Calculations on ZnSe (space group P63/mmc) with MACE-MPA-0 (machine-learned potential) yield an enthalpy of formation of -0.41 eV per atom. Experimentally, ZnSe (F-43m) has a formation enthalpy of -163 kJ/mol (298 K).
With VASP (HSE06 on PBE+U geometries), we obtain for 10-nm-thick Sr-doped Ga$_{20}$In$_{16}$N$_{36}$ a trap energy measured from the top of the valence band of 0.7863 eV, an electron capture barrier height of 0.156 eV, a log10 of the trap-assisted (SRH) recombination lifetime of -7.98 s and an IQE at J = 1000 A/cm² of 38.7 %.
Calculations on RbN3 (space group P4/mmm) (-1.5% biaxial strain in the (100) plane) with DFT (PBEsol) yield a cell volume per atom of 18.8 Å3/atom.
Calculations on trigonal GeSSe (space group P3m1) with LAK (remark: doubtful) yield a harmonic mean of the directional hole effective masses of 0.554 mₑ.
With PBEsol with the coupling to phonons, we obtain for CaPtSi3 (space group I4mm) a Sommerfeld coefficient of 4.91 mJ/(mol K²).
With DFT (PBE), we obtain for trigonal PdAgSnSb (space group P3m1) a mean density of states in a window of roughly ±0.2 eV centred on E$_{F}$ of 0.418 states/eV per atom and a mean magnitude of the group velocity on the Fermi surface of 8.196 10⁵ m/s.
With r2SCAN meta-GGA, we obtain for cubic ordered Zr$_{0.75}$Ti$_{0.25}$N (space group Pm$\bar{3}$m) a ρ(300 K) of 23.2 μΩ-cm.
Calculations on MnCrCl4 (space group Fdd2) with r2SCAN+U yield a crystal density of 3.00 g/cm³ and an energy above the convex hull of competing phases of 23 meV/atom.
Calculations on tetragonal hafnium silicon telluride (space group P4/nmm) with HSE06+D3 yield a net magnetization of 0.00 μB/atom.
Calculations on trigonal EuCuZnP$_{2}$ (space group P3m1) with r2SCAN meta-GGA yield a theoretical electronic band gap of 0.00 eV.
With r2SCAN meta-GGA, we obtain for zinc-blende CdTe (space group F-43m) a cell length a of 6.558 Å, a crystal density of 5.652 g/cm³, a mean nearest-neighbour distance of 2.840 Å, a shortest Te–neighbor distance in the first coordination shell of 2.840 Å and a maximum distance from Te to its first-shell neighbors of 2.840 Å. Measurements on it find a = 6.481 Å (cubic) and a density of 5.84 g/cm³.
With r2SCAN+rVV10, we obtain for Rb2ZrF6 (space group P-3m1) a net magnetization of 0.00 μB/atom.
With r2SCAN meta-GGA, we obtain for orthorhombic LiGa$_{2}$ (space group Immm) a crystal density of 4.74 g/cm³, an atomisation energy per atom of 2.68 eV per atom and a total DOS at the Fermi energy of 0.275 per eV per atom.
With PBE force theorem, we obtain for rhombohedral Co$_{3}$V$_{3}$O$_{8}$ (space group R$\bar{3}$m) (transition: Curie) a Weiss constant θ from force-theorem J$_{ij}$ of -441 K and a spin-wave bandwidth (magnetic force theorem) of 561 meV.
With r2SCAN+rVV10, we obtain for RbCu3As3 (space group Pm-3n) a net magnetization of 0.00 μB/atom.
Calculations on Li4MgSeS2 (space group R3m) (temperature: 300, bands: hse06, carriers: holes, doping: 19) with AMSET (r2SCAN's bands fitted to HSE06's, with spin-orbit coupling) yield a fraction of hole scattering due to polar phonons in the pure crystal at 300 K of 80 %, a hole POP scattering rate at 300 K (undoped crystal) of 87.2 per ps and an AMSET-predicted Seebeck coefficient α at n$_{h}$ = 10¹⁹ cm⁻³ and T = 300 K of 291 μV/K.
With r2SCAN meta-GGA, we obtain for orthorhombic Zr$_{3}$Os (space group I222) a crystal density of 9.26 g/cm³, an energy above the convex hull of competing phases of 16 meV/atom, an atomisation energy per atom of 6.59 eV per atom and a total DOS at the Fermi energy of 1.17 per eV per atom.
With r2SCAN+rVV10, we obtain for monoclinic Ba$_{2}$ThSnO$_{6}$ (space group C2/m) a cell volume per atom of 16.1 Å3/atom.
With r2SCAN meta-GGA, we obtain for tetragonal ordered Mg$_{0.5}$Zn$_{0.5}$O (space group P4/mmm) a cell volume per atom of 9.5 Å3/atom.
Calculations on cubic YPt$_{2}$In (space group Fm$\bar{3}$m) with r2SCAN, for the best-conducting or the mean polarisation (remark: above a zero of ε1 at 2.64 eV that is too damped to count) yield a lowest plasmon energy for the electric field along the most conductive direction or averaged over directions of 12.30 eV.
With r2SCAN+U, we obtain for CuMn2F6 (space group P2) an enthalpy of formation of -2.55 eV per atom.
Calculations on orthorhombic lithium metatitanate (space group Imm2) with r2SCAN meta-GGA (remark: without LO-TO splitting) yield a highest-frequency Γ mode without LO–TO splitting of 636 cm⁻¹.
With PET-OMAD-S+D3(BJ) (machine-learned potential), we obtain for tetragonal CaAl$_{2}$Se$_{4}$ (space group I$\bar{4}$) a softest optical mode frequency at q = 0 (negative if unstable) of 83.33 cm⁻¹.
Calculations on tetragonal Zn$_{2}$SbI (space group I$\bar{4}$2d) with r2SCAN+D4 yield an enthalpy of formation of -0.26 eV per atom.
With WC, we obtain for an orthorhombic TaW$_{2}$(001) slab (space group Fmmm) (6.8 Å thick layer) a mean density of states in a window of roughly ±0.2 eV centred on E$_{F}$ of 0.884 states/eV per atom.
With DFT-LDA, we obtain for antifluorite lithium telluride (space group Fm$\bar{3}$m) an incompressibility of 30 GPa.
Calculations on cubic LiReMn$_{2}$H$_{6}$ (space group Fm$\bar{3}$m) with r2SCAN+rVV10 yield a theoretical lowest direct bandgap of 2.29 eV.
With r2SCAN+rVV10, we obtain for monoclinic K$_{5}$Ti$_{3}$O$_{6}$F$_{5}$ (space group P2$_{1}$) a low-frequency dielectric constant of 29.6.
With PET-OMAD-S (machine-learned potential), we obtain for tetragonal ordered Al$_{0.5}$Ga$_{0.5}$P (space group P$\bar{4}$m2) a VRH shear modulus G of 43.54 GPa, a Young's modulus (Voigt–Reuss–Hill average) of 110.7 GPa, an elastic tensor component C$_{11}$ of 148.1 GPa, an elastic tensor component C$_{12}$ of 32.47 GPa, an elastic tensor component C$_{13}$ of 61.10 GPa and an elastic tensor component C$_{33}$ of 120.2 GPa.
With r2SCAN+rVV10, we obtain for beta-GaS (space group P63/mmc) a cell volume per atom of 21.5 Å3/atom. In experiments on it, the volume is 21.57 Å³/atom (diffraction).
With DFT (PBEsol), we obtain for BeZnSeTe (space group R3m) (-2% biaxial strain in the (0001) plane) an incompressibility of 71 GPa.
With r2SCAN+rVV10, we obtain for orthorhombic CsNaSnSeS (space group Pnma) a cell volume per atom of 32.5 Å3/atom.